Calculated properties

1. InGaP2 (001) contacted by PtGe2: r2SCAN with HSE06 band edges (remark: this method failed a lab check: a barrier's change between two contacts on one III–V crystal; this method failed a lab check: a barrier's change between two nitrides or other such compounds on Si or Ge) ΦBn 1.04 eV, ΦBp 0.69 eV
2. tetragonal zinc diarsenide(001) (space group P43212), 14.5 Å thick layer: PBEsol+U valence band maximum below the vacuum level 4.78 eV
3. orthorhombic VCr2B4 (space group Immm): DFT-r2SCAN bulk modulus 226 GPa
4. orthorhombic BaCaMgAs2 (space group Cmc21), electrons as charge carriers: HSE06 + SOC 600 K Seebeck coefficient when doped to 1e+18 carriers per cubic centimeter -482 μV K⁻¹, 600 K Seebeck coefficient when doped to 1e+19 carriers per cubic centimeter -287 μV K⁻¹, 600 K Seebeck coefficient when doped to 1e+20 carriers per cubic centimeter -123 μV K⁻¹, 600 K Seebeck coefficient when doped to 1e+21 carriers per cubic centimeter -57 μV K⁻¹
5. Ca3SnH2 (space group Cmcm): r2SCAN + SOC (remark: The undoped crystal's own electrons and holes change the coefficient by 10 μV/K or more up to 10¹⁹ per cm³ at 600 K and up to 10²⁰ at 900 K, and the second set's often at heavier doping and lower temperature too. Those values, of which some even have their sign reversed, hang on the gap, and on giving electrons and holes the same relaxation time. r2SCAN usually makes a gap too narrow. HSE06 gives these bands a gap of 0.51 eV) intrinsic electrical conductivity in the c direction divided by the relaxation time at 300 K 0.0022 ×10¹⁸ per Ω m s, intrinsic electrical conductivity in the c direction divided by the relaxation time at 600 K 0.23 ×10¹⁸ per Ω m s, intrinsic electrical conductivity in the c direction divided by the relaxation time at 900 K 1.5 ×10¹⁸ per Ω m s
6. rhombohedral Sn3S5 (space group R3m): HSE06 with spin-orbit coupling spin splitting at the bottom of the conduction band with the HSE06 hybrid functional 1 meV, Eg (HSE06+SOC) 1.08 eV, HSE06 spin-splitting energy ΔE at the VBM 6 meV, HSE06 k-linear spin-splitting coefficient at the CBM 0.02 eV Å, HSE06+SOC band gap indirectness (E_dir − Eg) 0.93 eV, valence-band-edge valley splitting calculated with HSE06 6 meV
7. tetragonal V2CrAl (space group P42/mmc): DFT-r2SCAN near-Fermi-level density of states (DOS, window half-width ≈ 0.4 eV) 1.164 states/eV per atom
8. monoclinic YAgTe2 (space group P2/m): AM05 mean atomic volume 30.1 Å³ per atom
9. orthorhombic Rb2Li2ZnCdSe4 (space group C222): MACE-MPA-0+D3(BJ) (machine-learned potential) minimum optical phonon frequency ω_min at the Γ point (imaginary modes negative) 47.38 cm⁻¹
10. alpha-gallium oxide(11-20), 5.0 Å thick layer: DFT-PBEsol calculated electronic band gap 1.61 eV [observed: bulk Ga2O3 (α, corundum, R-3c): band gap = 5.1 eV]
11. tetragonal Ba2SrIn (space group P4mm): DFT-r2SCAN mean Ba Bader volume 53.2 Å³, mean Sr Bader volume 36.1 Å³, mean In Bader volume 57.3 Å³
12. monoclinic Se3S2 (space group Cc): r2SCAN+rVV10 and r2SCAN (remark: signs depend on the cell's orientation) piezoelectric stress coefficient e31 0.02 C m⁻², piezoelectric stress coefficient e32 -0.02 C m⁻², piezoelectric stress coefficient e33 -0.01 C m⁻², piezoelectric stress coefficient e35 0.05 C m⁻²
13. amorphous Sb22Ge12S53Se13: r2SCAN with HSE06's shift (remark: a learned potential made the glass) refractive index n at λ = 1550 nm 2.524
14. diamond-cubic Ge (space group Fd-3m), Cr on Ge's site: r2SCAN with HSE06 band edges (remark: further charges may be stable) ZPL position for electron capture by a center of charge 0 0.46 eV, Franck-Condon shift dFC for capture of an electron by a center of charge 0 0.16 eV, avg. phonon energy (e⁻ capture at q = 0) 21 meV, lower bound on the Huang–Rhys factor S for electron capture in charge state 0 7.7, classical activation energy for non-radiative electron capture by a centre of charge 0 0.13 eV, luminescence band maximum for radiative capture of an electron by the defect with charge 0 0.29 eV
15. orthorhombic ScBiO4 (space group Cmmm), 2 GPa: DFT-HSE06 mean atomic volume 12.6 Å³ per atom
16. tetragonal Y2FeAu (space group P4/mmm): DFT (LDA) near-Fermi-level density of states (DOS, window half-width ≈ 0.4 eV) 0.871 states/eV per atom
17. CoMnPa2O8 (space group I-4): r2SCAN+U E_above_hull 113 meV/atom, crystal density 8.00 g/cm3, formation energy per atom including spin-orbit coupling -2.909 eV/atom
18. monoclinic Zn3SnPb2As3Sb3 (space group Cm): PET-MAD-S 1.6 (machine-learned potential) polycrystalline shear modulus in the Voigt-Reuss-Hill approximation 23.56 GPa, Hill-averaged Young's modulus 60.34 GPa, Poisson's ratio (Hill) 0.281, longitudinal wave velocity of the polycrystalline aggregate 3.503 km s⁻¹, speed of sound (shear waves, polycrystal) 1.935 km s⁻¹, θD from elastic constants 208.9 K
19. Cu2MnTe2 (space group F-43m): r2SCAN shifted to the HSE06 gap RI (long-wavelength limit) 3.38, ε_inf 11.4, n at 589 nm 3.81, E_onset (direct absorption, α = 1/μm) 1.55 eV, calculated absorption edge offset above Eg 0.03 eV, E_onset (direct absorption, α = 10/μm) 1.79 eV
20. tetragonal FeCo5Ga4 (space group P4/mmm): r2SCAN + SOC magnetization due to electron spin 0.50 T
21. hexagonal BaCuP (space group P-6m2): DFT-r2SCAN calculated minimum direct energy gap 0.87 eV
22. tellurantimony (antimony telluride): r2SCAN+rVV10 longitudinal wave velocity vl 3.02 km s⁻¹, shear-wave speed 1.79 km s⁻¹, T_Debye 177 K [observed: longitudinal speed of sound = 2.95 km/s (polycrystal, 300 K, resonant ultrasound), transverse speed of sound = 1.75 km/s (polycrystal, 300 K, resonant ultrasound), Debye temperature = 162 K]
23. orthorhombic Nb5W (space group Cmmm): DFT-r2SCAN DOS(EF) 1.16 per eV per atom
24. tetragonal Co4Pt5In (space group P4/mmm): DFT (LDA) near-Fermi-level density of states (DOS, window half-width ≈ 0.2 eV) 1.168 states/eV per atom, DOS spin polarization near EF -58.20 %, largest single-site spin moment (m_max) 1.775 μB
25. hexagonal Y6RuSn2 (space group P-62m): DFT-r2SCAN Vzz(Ru) 6.68 ×10²¹ V/m², η of the EFG at Ru 0.00, absolute value of the nuclear quadrupole coupling constant of ruthenium 74.3 MHz, position of the highest-frequency peak in the ruthenium NQR spectrum 22.3 MHz, Vzz(Sn) 0.76 ×10²¹ V/m², η of the EFG at Sn 0.00
26. tetragonal Ba2Pd4Bi3Sb (space group P-4m2): r2SCAN+rVV10 Ba 5d PDOS at EF (states/eV/Ba atom) 0.48, Pd 4d PDOS at EF (states/eV/Pd atom) 0.32, Bi 6s PDOS at EF (states/eV/Bi atom) 0.029, Bi 6p PDOS at EF (states/eV/Bi atom) 0.64, Sb 5s PDOS at EF (states/eV/Sb atom) 0.085, Sb 5p PDOS at EF (states/eV/Sb atom) 0.35
27. Zr2TaAg (space group Pmmm): DFT-r2SCAN 400–700 nm absorption cross section per volume of a sphere in water in the small-particle limit 16 μm²/μm³, 700–1350 nm absorption cross section per volume of a sphere in water in the small-particle limit 4.4 μm²/μm³
28. trigonal Sr5Bi2Te2S6 (space group P-3m1), electrons as charge carriers: HSE06 + SOC 900 K Seebeck coefficient when doped to 1e+18 carriers per cubic centimeter -336 μV K⁻¹, 900 K Seebeck coefficient when doped to 1e+19 carriers per cubic centimeter -220 μV K⁻¹, 900 K Seebeck coefficient when doped to 1e+20 carriers per cubic centimeter -91 μV K⁻¹
29. monoclinic Ge3F8 (space group P21/c), chlorine replacing fluorine, lattice site 4e (0.02, 0.56, 0.36), growth environment where the defect forms most readily: r2SCAN+rVV10 with HSE06 band edges E_form at the VBM (q = +2) -2.60 eV, E_form at the VBM (q = 0) 0.64 eV, E_form at the VBM (q = -2) 7.66 eV
30. rhombohedral Y2AgAl3 (space group R-3m): DFT-r2SCAN E_form -0.51 eV/atom
31. Im-3m K (110)/P21/c Pt5Se4 (001): r2SCAN+rVV10 work per unit area to separate the interface into two free surfaces 1.40 J/m², d_min (film–substrate) 3.15 Å, work function difference (K minus Pt5Se4) -2.95 eV
32. tetragonal Eu2NiO4 (space group I4/mmm): r2SCAN+U magnetic moment on the europium atom 6.16 μB, magnetic moment on the nickel atom -1.31 μB